DFT results

Compound	Space group	Functional	Random phase approximation (RPA) bulk modulus B [GPa]	observed
MgIr2Zn5	I4mm	the RPA on the bulk modulus (on r²SCAN's orbitals)	148	-
TaWB2	Amm2	the RPA on the bulk modulus (on r²SCAN's orbitals)	327	Ta0.5W0.5B (alloy, Cmcm): bulk modulus = 337 GPa (radial X-ray diffraction in a diamond-anvil cell)